DFT results

DFT-HSE06 predicts that SnNbCl7 in Cm has a computed band gap of 2.10 eV. DFT-PBEsol predicts that TiTaCo6 in P-6m2, No. 187 has a density of states within about 0.2 eV of the Fermi level of 1.150 states/eV per atom, a shear modulus (Hill average) of 124.4 GPa, a Young's modulus (Hill average) of 321.2 GPa, an elastic constant C11 of 422.7 GPa, an elastic constant C12 of 187.4 GPa and an elastic constant C13 of 150.4 GPa. r2SCAN+D4 gives GeAsS in C2/m, No. 12 a formation energy of -0.20 eV per atom. r2SCAN, from the optical spectrum predicts that Ta2WRu in Fm-3m has a plasma energy of the free electrons of 3.85 eV. LAK predicts that zinc blende cadmium telluride in F-43m, No. 216 ((001) biaxial strain, ε = -2%) has a lowest optical phonon at the zone centre (negative if imaginary) of 129.6 cm⁻¹. r2SCAN+rVV10 predicts that Re3Se3SBr in P-1, No. 2 has a formation energy of -0.54 eV per atom. rev-vdW-DF2 predicts that TaNbC in P3m1, No. 156 has a formation energy of -0.59 eV per atom. a calculation of masses (PBEsol's bands fitted to HSE06's, without spin-orbit coupling) gives Ca3S2Br2 in R-3m (remark: or more) an electron mass in HSE06, in the heaviest direction of 50 mₑ. DFT-PBEsol gives rock salt barium selenide (uniaxial strain ε = -0.5% along [110]) a volume of 35.2 Å³ per atom. In experiments on unstrained BaSe (Fm-3m), the volume is 35.94 Å³/atom (diffraction). PET-OMAD-S (machine-learned potential) predicts that calcium tungstate in I4_1/amd, No. 141 has a bulk modulus of 77 GPa. Measurements on CaWO4 (tetragonal, I41/a) find a bulk modulus of 80.54 GPa (293 K, Hill average of measured adiabatic single-crystal elastic constants). DFT-PBEsol predicts that palladium ditelluride in P-3m1, No. 164 (at p = 2 GPa) has a change in volume of -2.733 %. r2SCAN+rVV10 gives 1T-hafnium disulfide in P-3m1, No. 164 a hole mass in the heaviest direction of 2.61 mₑ, a holes' distance to the next band at their edge of 0.38 eV, an electrons' least distance to the next band, among the states near their edge of 2.72 eV, a holes' least distance to the next band, among the states near their edge of 0.09 eV, a distance from the electrons' edge to the other spin's of 0.00 eV and a distance from the holes' edge to the other spin's of 0.00 eV. DFT-r2SCAN gives G-phase Hf6Ni16Si7 a density of 10.10 g/cm³, an energy above competing phases of -95 meV/atom, a cohesive energy of 5.80 eV/atom and a states at Fermi level of 0.50 per eV per atom. HSE06@PBE gives GaAl2P2As in I-4m2, No. 119 a computed band gap of 2.20 eV. DFT-r2SCAN predicts that EuPdPt2 in R-3m, No. 166 has a net magnetic moment of 1.68 μB per atom. DFT-r2SCAN predicts that V2MoRuP4 in Pc has a formation energy of -0.74 eV per atom. RPBE predicts that the (001) surface of NiAsP in Pbca, No. 61 has an adsorption energy of CH3 by RPBE of 0.82 eV, an adsorption energy of C by RPBE of 3.05 eV and an adsorption energy of C less that of CH3 by RPBE of 2.23 eV. DFT-r2SCAN predicts that ordered Sr1.5Ca0.5SiS4 in P1, No. 1 (remark: without LO-TO splitting) has a highest zone-center phonon frequency of 553 cm⁻¹. DFT-PBE gives YW2B2 in C2/c, No. 15 a density of 10.45 g/cm³, an energy above competing phases of 294 meV/atom, a cohesive energy of 6.78 eV/atom and a states at Fermi level of 0.41 per eV per atom. DFT-HSE06 gives Ni5V2O8F4 in P-1, No. 2 a computed band gap of 4.16 eV. WC gives cubic boron phosphide a volume of 11.8 Å³ per atom. In the lab, it shows a volume of 11.68 Å³/atom (diffraction). DFT-PBEsol gives NbRu2Al in P4/mmm, No. 123 a lattice constant a of 3.084 Å, a lattice constant c of 6.046 Å, a density of 9.299 g/cm³ and a mean distance to the nearest neighbour of 2.644 Å. r2SCAN+rVV10 predicts that rubidium uranate in I4/mmm, No. 139 has a density of 6.02 g/cm³, an energy above competing phases of -97 meV/atom and a cohesive energy of 5.60 eV/atom. r2SCAN, harmonic gives RbIr2P2 in I4/mmm, No. 139 (element: Ir) a lowest optical phonon at Γ (negative if imaginary) by r2SCAN of 69 cm⁻¹, a highest phonon at Γ without the LO shift by r2SCAN of 427 cm⁻¹, a lowest phonon among the waves that double the cell (negative if imaginary) by r2SCAN of 28 cm⁻¹, a most imaginary phonon (negative, or 0 if there is none) by r2SCAN of 0 cm⁻¹, a top of the phonon spectrum by r2SCAN of 427 cm⁻¹ and a mean phonon frequency by r2SCAN of 200 cm⁻¹.